Simulation summary

* Zn<sub>2</sub>SiSe<sub>4</sub> (I-42m): HSE06 high-frequency dielectric constant 5.88, optical index n 2.42, n<sub>max</sub> − n<sub>min</sub> 0.026, normal-incidence reflectance below the band gap 0.173, clamped-ion polarisability 24.8 Å³ per formula unit
* Ba-Ir-Zn compound Ba<sub>3</sub>Ir<sub>4</sub>Zn<sub>4</sub> (I-43m), 193Ir Mössbauer resonance: r2SCAN δ<sub>IS</sub> (Ir, rel. to Ir metal) 0.41 mm/s
* α-diantimony trioxide: RPBE (remark: it relaxed far from the starting structure) theoretical direct band gap 3.68 eV [experiment: Sb2O3 (Pccn): band gap = 3.32 eV (powder, UV-Vis diffuse reflectance)]
* LaCuCoP<sub>2</sub> (lanthanum copper cobalt phosphide) (I-4m2): BLYP theoretical energy gap 0.0 eV
* Mg-Pd-Pt compound Mg<sub>3</sub>Pd<sub>2</sub>Pt (P-3m1): r2SCAN ρ × λ (worst axis) 11.8 ×10⁻¹⁶ Ω m²
* In<sub>3</sub>AlN<sub>2</sub>P<sub>2</sub> (Cm): HSE06 theoretical energy gap 0.0 eV
* CaI<sub>2</sub>·6H<sub>2</sub>O (P321): r2SCAN+rVV10 hole eff. mass (c direction) 0.34 m0
* SeS<sub>2</sub> (selenium disulphide) (C2): r2SCAN+rVV10 first-neighbor distance r(S–S) 2.06 Å, shortest Se–S bond length 2.24 Å
* Cu<sub>2</sub>HfSe<sub>3</sub> (copper hafnium selenide) (C2/m), Nb on the Hf site, growth conditions most conducive to defect formation: r2SCAN with HSE06 band edges formation energy at the VBM for charge state +1 0.65 eV, formation energy at the VBM for charge state 0 1.28 eV, formation energy at the VBM for charge state -1 2.69 eV, formation energy at the VBM for charge state -2 4.55 eV
* FeCr2O8(NO2) (C2/m): r2SCAN+U+rVV10 net spin moment 0.0 μ_B/atom
* K<sub>3</sub>PaNp<sub>2</sub>O<sub>9</sub> (potassium protactinium neptunium oxide) (P-3m1): r2SCAN theoretical energy gap 1.0 eV
* BiCrO3 (R-3c): r2SCAN+U shifted to the HSE06 gap theoretical absorption onset relative to the band gap 0.10 eV, direct absorption onset at α = 10 μm⁻¹ 3.36 eV, direct absorption coefficient at 589 nm 0.00 per μm, ideal solar cell efficiency for a 0.5 μm thick absorber with direct absorption only 7.4 %